Computed values

RuMgGe in P4/nmm, #129 was studied in PET-OMAD, harmonic (on a structure that the potential relaxed and DFT didn't), where its upper edge divided by lower edge of the lowest-frequency gap in the phonon spectrum computed with a machine-learning force field (1 without a gap) equals 1, its zero-point vibrational energy (ZPVE) from a machine-learning interatomic potential equals 34.8 meV atom⁻¹, its S_vib (298 K, MLIP) equals 90.6 J/(mol K) and its MLIP harmonic CV(298 K) equals 69.6 J/(mol K). Within PBEsol, quasi-harmonic to first order, at constant pressure, with the electrons' part, if any, HoAg2Al in Fm-3m is found to have a Cp at 300 K (PBEsol) of 101.2 J/(mol K). AuTa₃ in Fm-3m, #225 was studied in PBEsol, where its directionally averaged linear coefficient of thermal expansion (CTE) at 300 K equals 7.260 ×10⁻⁶ K⁻¹, its Grüneisen parameter at 300 K equals 1.979, its Cp at 300 K equals 100.60 J/(mol K) and its S_298.15 equals 166.16 J/(mol K). Within PET-OMAD-S (machine-learned potential), B2 AlIr in Pm-3m is found to have a directionally averaged linear coefficient of thermal expansion (CTE) at 300 K of 8.390 ×10⁻⁶ K⁻¹, a Grüneisen parameter at 300 K of 2.061, a Cp at 300 K of 45.30 J/(mol K) and a S_298.15 of 54.88 J/(mol K). Ba₃KGe₄ in Pmm2, #25 was studied in a learned potential, harmonic, at constant volume, on a structure that the potential relaxed and DFT didn't, where its MLIP harmonic CV(298 K) equals 194.4 J/(mol K). Within PET-MAD corrected by r2SCAN, by thermodynamic integration, HfB12 in Fm-3m is found to have a ΔH_fus (DFT-corrected potential) of 540 kJ/mol, a relative volume change upon melting from a DFT-corrected interatomic potential of 9.7 % and a melting temperature Tm of 2225 K. Within a learned potential, harmonic, on a structure that the potential relaxed and DFT didn't, LiH₃SO₅ in Cc, #9 is found to have a zero-point vibrational energy (ZPVE) from a machine-learning interatomic potential of 160.7 meV atom⁻¹ and a S_vib (298 K, MLIP) of 138 J/(mol K). PtBaSb in P-6m2, #187 (element: Sb) was studied in PET-OMAD, harmonic (on a structure that the potential relaxed and DFT didn't), where its upper edge divided by lower edge of the lowest-frequency gap in the phonon spectrum computed with a machine-learning force field (1 without a gap) equals 1.43, its zero-point vibrational energy (ZPVE) from a machine-learning interatomic potential equals 16.9 meV atom⁻¹, its S_vib (298 K, MLIP) equals 147.6 J/(mol K), its MLIP harmonic CV(298 K) equals 73.2 J/(mol K), its average vibrational frequency of Sb from a machine-learning potential equals 118 cm⁻¹ and its MLIP-predicted per-axis RMS thermal displacement of Sb atoms at 298 K equals 0.115 Å. ordered In₀.₅Ga₀.₅N in R3m, #160 was studied in PET-OMAD-S (machine-learned potential), where its lowest zone-center optical phonon frequency (negative if imaginary) equals 101.3 cm⁻¹, its directionally averaged linear coefficient of thermal expansion (CTE) at 300 K equals 4.563 ×10⁻⁶ K⁻¹, its basal-plane linear expansion coefficient α⊥ at 300 K equals 4.988 ×10⁻⁶ K⁻¹, its c-axis coefficient of thermal expansion (CTE) at 300 K equals 3.713 ×10⁻⁶ K⁻¹, its Grüneisen parameter at 300 K equals 0.865 and its Cp at 300 K equals 38.00 J/(mol K). ruthenium ditelluride (RuTe2) in Pa-3, #205 (element: Te) was studied in PBEsol, harmonic, where its ω_upper/ω_lower for the first phonon band gap (PBEsol, 1 if none) equals 1, its ZPE (PBEsol) equals 31.1 meV atom⁻¹, its S_vib (298 K, PBEsol) equals 97.2 J/(mol K), its average Te vibrational frequency (PBEsol) equals 153 cm⁻¹, its PBEsol average force constant of tellurium equals 191 N/m and its DFT-PBEsol per-axis ⟨u²⟩^(1/2) of Te at T = 0 K equals 0.0311 Å. When it is measured, the standard entropy is 94.95 J/(mol K) (powder, 298.15 K, adiabatic calorimetry). Within PBEsol, dicalcium nitride (Ca2N) in R-3m, #166 is found to have a lowest zone-center optical phonon frequency (negative if imaginary) of 171.2 cm⁻¹, a directionally averaged linear coefficient of thermal expansion (CTE) at 300 K of 10.44 ×10⁻⁶ K⁻¹, a Grüneisen parameter at 300 K of 0.670, a Cp at 300 K of 66.75 J/(mol K) and a S_298.15 of 74.13 J/(mol K). niobium monoxide (NbO) in Pm-3m, #221 was studied in r2SCAN, harmonic, where its ω_upper/ω_lower of the lowest phonon gap (r2SCAN, 1 if none) equals 1.25, its zero-point energy (r2SCAN) equals 60.1 meV atom⁻¹ and its r2SCAN phonon entropy Sph(298 K) equals 40.4 J/(mol K). When it is measured, the standard entropy is 50.242 J/(mol K) (298 K). Within PBEsol, harmonic, at constant volume, InAuO₂ in P6₃/mmc, #194 is found to have a PBEsol harmonic phonon heat capacity CV at 298 K of 82.0 J/(mol K). TaZrCN in P4/mmm, #123 was studied in PBEsol, where its lowest zone-center optical phonon frequency (negative if imaginary) equals 176.7 cm⁻¹, its directionally averaged linear coefficient of thermal expansion (CTE) at 300 K equals 5.897 ×10⁻⁶ K⁻¹, its basal-plane linear expansion coefficient α⊥ at 300 K equals 5.476 ×10⁻⁶ K⁻¹, its c-axis coefficient of thermal expansion (CTE) at 300 K equals 6.739 ×10⁻⁶ K⁻¹, its Grüneisen parameter at 300 K equals 1.909 and its Cp at 300 K equals 77.64 J/(mol K). Within PBEsol, quasi-harmonic to first order, at constant pressure, with the electrons' part, if any, ordered Ba₀.₅Sr₀.₅ in Pm-3m, #221 is found to have a Cp at 300 K (PBEsol) of 26.3 J/(mol K). Within PBEsol, hcp Ru in P63/mmc is found to have a lowest zone-center optical phonon frequency (negative if imaginary) of 196.2 cm⁻¹, a directionally averaged linear coefficient of thermal expansion (CTE) at 300 K of 5.825 ×10⁻⁶ K⁻¹, a basal-plane linear expansion coefficient α⊥ at 300 K of 5.247 ×10⁻⁶ K⁻¹, a c-axis coefficient of thermal expansion (CTE) at 300 K of 6.982 ×10⁻⁶ K⁻¹, a Grüneisen parameter at 300 K of 2.089 and a Cp at 300 K of 23.78 J/(mol K). As measured, it has a linear thermal expansion coefficient of 6.4 10⁻⁶/K (hcp), a linear thermal expansion coefficient of 6.7 10⁻⁶/K (hcp, in the basal plane, 300 K), a linear thermal expansion coefficient of 8.63 10⁻⁶/K (hexagonal, along c, 298 K) and a heat capacity of 24.1 J/(mol K) (hcp, at 0 or 20 C, source inconsistent). Within PET-OMAD-S (machine-learned potential), NaCl-type scandium antimonide (ScSb) (at a pressure of 3 GPa) is found to have a directionally averaged linear coefficient of thermal expansion (CTE) at 300 K of 8.272 ×10⁻⁶ K⁻¹, a Grüneisen parameter at 300 K of 1.237, a Cp at 300 K of 47.56 J/(mol K) and a S_298.15 of 68.72 J/(mol K). Li₂MgC₂O₆ in P-1, #2 was studied in PBEsol, harmonic, where its ω_upper/ω_lower for the first phonon band gap (PBEsol, 1 if none) equals 1.21, its ZPE (PBEsol) equals 104.7 meV atom⁻¹, its S_vib (298 K, PBEsol) equals 156 J/(mol K) and its PBEsol harmonic phonon heat capacity CV at 298 K equals 169 J/(mol K). NaInS2 in R-3m was studied in PET-OMAD-S (machine-learned potential), where its directionally averaged linear coefficient of thermal expansion (CTE) at 300 K equals 21.47 ×10⁻⁶ K⁻¹, its Grüneisen parameter at 300 K equals 1.610, its Cp at 300 K equals 96.44 J/(mol K) and its S_298.15 equals 130.28 J/(mol K). mercury sulfide (HgS) in P6₃mc, #186 was studied in PBEsol, where its S_298.15 equals 87.80 J/(mol K). Measurements on HgS (phase not stated) find a standard entropy of 82.4 J/(mol K) (298 K). BaLi₄Te₃ in P4/mmm, #123 (element: Ba) was studied in PBEsol, harmonic, at constant volume, where its PBEsol harmonic phonon heat capacity CV at 298 K equals 182.4 J/(mol K). Within PBEsol, quasi-harmonic to first order, at constant pressure, V-phase AlSc₂Si₂ is found to have a Cp at 300 K (PBEsol) of 112.5 J/(mol K). AlCd₂LiS₄ in I-4, #82 was studied in a learned potential, harmonic, at constant volume, on a structure that the potential relaxed and DFT didn't, where its MLIP harmonic CV(298 K) equals 173.6 J/(mol K). wurtzite lithium iodide (LiI) was studied in LDA, where its Cp at 300 K equals 46.24 J/(mol K), its S_298.15 equals 80.66 J/(mol K), its n∞ (orientational average) equals 1.849 and its birefringence Δn (ne − no) equals 0.012. As measured, LiI (Fm-3m) has a standard entropy of 86.8 J/(mol K) (298.15 K, evaluated compilation) and a refractive index of 1.96 (298 K, Eu-activated). As measured, LiI (fcc) has a heat capacity of 51 J/(mol K) (298 K).